formula, space group, case, method, Debye temperature derived from elastic moduli [K], experiment
PdTe2, P-3m1, at 1 GPa, DFT (PBEsol), 229.8, "PdTe2 (trigonal CdI2 type, P-3m1) at ambient pressure: Debye temperature 202 K (single crystal, calorimetric, thermal relaxation calorimetry)"